ZnCrF6 (space group R-3), +2.4% uniaxial strain along [0001] by HISS → lowest optical-branch frequency at the BZ center (negative for an imaginary mode) 93.47 cm^-1
hexagonal LiIO<sub>3</sub>, +1% [0001] uniaxial strain by DFT-PBEsol → lowest optical-branch frequency at the BZ center (negative for an imaginary mode) 108.7 cm^-1, orientationally averaged electronic relative permittivity ε<sub>r</sub>,∞ 4.037, long-wavelength index of refraction (isotropic average) 2.009, double refraction (n<sub>e</sub> − n<sub>o</sub>) -0.129; vs experiment: unstrained LiIO3 (P63): electronic permittivity 3.06 (along c, measured optical dielectric tensor); unstrained LiIO3 (hexagonal, P63): refractive index 1.883 (at 633 nm); unstrained LiIO3 (α, P63): size of the birefringence 0.15 (single crystal, approximate, no - ne)
C<sub>4</sub>Cl<sub>3</sub>CoO<sub>4</sub>Ge (space group R3), 2 GPa by r2SCAN+D3(BJ) → lowest optical-branch frequency at the BZ center (negative for an imaginary mode) 74.88 cm^-1
β-Ga2O3 (space group C2/m), -3% biaxial strain in the (001) plane by DFT-PBEsol → lowest optical-branch frequency at the BZ center (negative for an imaginary mode) 104.9 cm^-1, average lattice thermal conductivity at 300 K 19.19 W/m-K, average lattice thermal conductivity of the isotopically pure crystal at 300 K 19.43 W/m-K; vs experiment: unstrained Ga2O3 (β, C2/m): thermal conductivity 0.2 W/(cm K), or 20 W/(m K)
GaInF4 (space group C2/c) by PET-MAD-S 1.6 (machine-learned potential) → lowest optical-branch frequency at the BZ center (negative for an imaginary mode) 13.32 cm^-1
ordered Mo<sub>0.375</sub>W<sub>0.625</sub> (space group Pmm2) by DFT-PBEsol → lowest optical-branch frequency at the BZ center (negative for an imaginary mode) 103.1 cm^-1, electron-phonon coupling parameter 0.315, electron mean free path at 300 K 8.559 nm
LiInS<sub>2</sub> (space group I4/mcm) by PET-OMAD-S (machine-learned potential) → lowest optical-branch frequency at the BZ center (negative for an imaginary mode) -153.8 cm^-1
K<sub>3</sub>SiH<sub>7</sub> (space group P4/mbm) by SevenNet-l3i5 (machine-learned potential) → lowest optical-branch frequency at the BZ center (negative for an imaginary mode) -60.13 cm^-1
Ba2NiLi (space group R3m) by PET-OMat-S (machine-learned potential) → lowest optical-branch frequency at the BZ center (negative for an imaginary mode) 41.90 cm^-1
Ba<sub>3</sub>La<sub>4</sub>Se<sub>9</sub> (space group R3) by DFT-PBEsol → lowest optical-branch frequency at the BZ center (negative for an imaginary mode) 45.61 cm^-1, orientationally averaged electronic relative permittivity ε<sub>r</sub>,∞ 6.094, long-wavelength index of refraction (isotropic average) 2.469, double refraction (n<sub>e</sub> − n<sub>o</sub>) 0.105
BaAu<sub>2</sub>O<sub>4</sub> (space group I4<sub>1</sub>/a), +2.4% [001] uniaxial strain by DFT-PBEsol → lowest optical-branch frequency at the BZ center (negative for an imaginary mode) 84.42 cm^-1, orientationally averaged electronic relative permittivity ε<sub>r</sub>,∞ 6.473, long-wavelength index of refraction (isotropic average) 2.544
Ba2GaAl (space group R3m), +4.5% biaxial strain in the (0001) plane, other dimensions held by DFT-PBEsol → lowest optical-branch frequency at the BZ center (negative for an imaginary mode) 38.32 cm^-1
Ag<sub>5</sub>Zn (space group P-6m2) by hybrid DFT (HSE06) → lowest optical-branch frequency at the BZ center (negative for an imaginary mode) 37.91 cm^-1
TiMo<sub>2</sub>Al<sub>2</sub> (space group P4/mbm) by DFT-PBEsol → lowest optical-branch frequency at the BZ center (negative for an imaginary mode) 39.76 cm^-1
scheelite LaNbO<sub>4</sub>, -1.5% [001] uniaxial strain by DFT-PBEsol → lowest optical-branch frequency at the BZ center (negative for an imaginary mode) 82.46 cm^-1, orientationally averaged electronic relative permittivity ε<sub>r</sub>,∞ 4.805, long-wavelength index of refraction (isotropic average) 2.192, double refraction (n<sub>e</sub> − n<sub>o</sub>) -0.056; vs experiment: unstrained LaNbO4 (C2/c): refractive index 2.087 (at 589 nm, least principal value)
Zr<sub>6</sub>WPt (space group I4/mmm), -0.8% [110] uniaxial strain by DFT (r2SCAN) → lowest optical-branch frequency at the BZ center (negative for an imaginary mode) 98.72 cm^-1
ordered Mg<sub>0.5</sub>Hg<sub>0.25</sub>Zn<sub>0.25</sub>Te (space group Pmm2), in the Cd<sub>2</sub>HgZnTe<sub>4</sub> lattice by DFT (r2SCAN) → lowest optical-branch frequency at the BZ center (negative for an imaginary mode) 27.23 cm^-1
Pd<sub>4</sub>Se (space group P-42<sub>1</sub>c), -3% (001) biaxial strain by DFT-PBEsol → lowest optical-branch frequency at the BZ center (negative for an imaginary mode) 69.62 cm^-1
Cs2LiTlCl6 (space group Fm-3m), +1.5% biaxial strain in the (001) plane, other dimensions held by DFT (r2SCAN) → lowest optical-branch frequency at the BZ center (negative for an imaginary mode) 44.39 cm^-1, orientationally averaged electronic relative permittivity ε<sub>r</sub>,∞ 3.133, long-wavelength index of refraction (isotropic average) 1.770
ordered Zn<sub>0.2</sub>Hg<sub>0.8</sub>Se<sub>0.4</sub>Te<sub>0.6</sub> (space group I-4m2) by DFT (r2SCAN) → lowest optical-branch frequency at the BZ center (negative for an imaginary mode) 12.84 cm^-1
NiAs-type ScTe, -1.5% [11-20] uniaxial strain by PET-MAD-S 1.6 (machine-learned potential) → lowest optical-branch frequency at the BZ center (negative for an imaginary mode) 119.3 cm^-1
LuFCl<sub>2</sub> (space group C2/c), 12 GPa by DFT-PBEsol → lowest optical-branch frequency at the BZ center (negative for an imaginary mode) 97.90 cm^-1, orientationally averaged electronic relative permittivity ε<sub>r</sub>,∞ 3.946, long-wavelength index of refraction (isotropic average) 1.987
MgLuNO (space group Pmma) by DFT-PBEsol → lowest optical-branch frequency at the BZ center (negative for an imaginary mode) 79.32 cm^-1
NbTa<sub>2</sub>W<sub>3</sub> (space group Amm2) by PET-MAD-S 1.6 (machine-learned potential) → lowest optical-branch frequency at the BZ center (negative for an imaginary mode) 98.17 cm^-1